r2SCAN+D4 run on sophiite (Zn2(SeO3)Cl2) finished: calculated density = 3.74 g/cm³, formation energy ΔEcp relative to the most competing phases = -1 meV atom⁻¹; vs lab value: density 3.64 g/cm³ (sophiite, from X-ray cell)
r2SCAN+rVV10 run on ThZrTe2 (P4/mmm) finished: calculated density = 9.41 g/cm³, cohesive energy = 5.37 eV/atom, DOS at the Fermi level = 0.389 per eV per atom
DFT (r2SCAN) run on CaB6O10 (Pm) finished: calculated density = 2.79 g/cm³, formation energy ΔEcp relative to the most competing phases = 131 meV atom⁻¹, cohesive energy = 6.58 eV/atom; vs lab value: CaB6O10 (P21/c): density 2.546 g/cm³ (single crystal, X-ray density, X-ray diffraction)
an independent-particle absorption spectrum (r2SCAN+rVV10, shifted to HSE06's gap) run on cubic K2Sn2O3 finished: ε∞ (IPA) = 4.71, IPA birefringence Δn(0) in the static limit = 0.000, static refractive index in the independent-particle approximation = 2.17, polarization anisotropy of the absorption onset = 0.00 eV, calculated absorption onset relative to the band gap = 0.05 eV
DFT (r2SCAN) run on Sr2(O2)F2 (C2/m) finished: mean atomic volume = 15.1 Å3/atom
r2SCAN+U run on LiCrGeO4 (Pnma) finished: site magnetic moment (max.) = 2.45 Bohr magnetons, μ0M = 0.00 T, energy of the lowest non-ferromagnetic order relative to the ferromagnetic state = -1 meV per magnetic atom
MS2 run on delafossite CuGaO2 (R-3m), uniaxial strain ∥ [0001]: +3.6% finished: conduction-band effective mass = 0.43 m₀
GLLB-SC run on HfSiC2 (R3m) finished: mh* (harmonic average over directions) = 1.187 m₀
SevenNet-l3i5 (machine-learned potential) run on NaInSe2 (R-3m) finished: mean atomic volume = 24.8 Å3/atom; vs lab value: volume 23.79 Å³/atom (diffraction)
DFT (r2SCAN) run on body-centered cubic Rb finished: bulk modulus B = 3 GPa; vs lab value: bulk modulus 2.6 GPa (cubic, 298 K)
DFT-PBE run on Rb2HoIO6 (Fm-3m) (remark: 4f moments left out) finished: net magnetic moment μ = 0.00 μB/atom
DFT (r2SCAN) run on AgCuPt (F-43m) (remark: doubtful) finished: avg. Fermi velocity vF = 4.350 10⁵ m/s
r2SCAN+U+rVV10 run on LiMnO2 (Cmc21) finished: calculated density = 3.93 g/cm³; vs lab value: LiMnO2 (orthorhombic, Pmmn): density 4.2 g/cm³
DFT (r2SCAN) run on Cs4CdC16 (P-3m1) finished: calculated bandgap energy = 0.00 eV
r2SCAN+rVV10 run on brannerite-type MgV2O6 (C2/m) finished: mean atomic volume = 10.9 Å3/atom; vs lab value: volume 11.28 Å³/atom (diffraction)
DFT-PBE run on AlB2-type YB2 (P6/mmm) finished: density of states within about 0.2 eV of the Fermi energy = 0.321 states/eV per atom, avg. Fermi velocity vF = 6.083 10⁵ m/s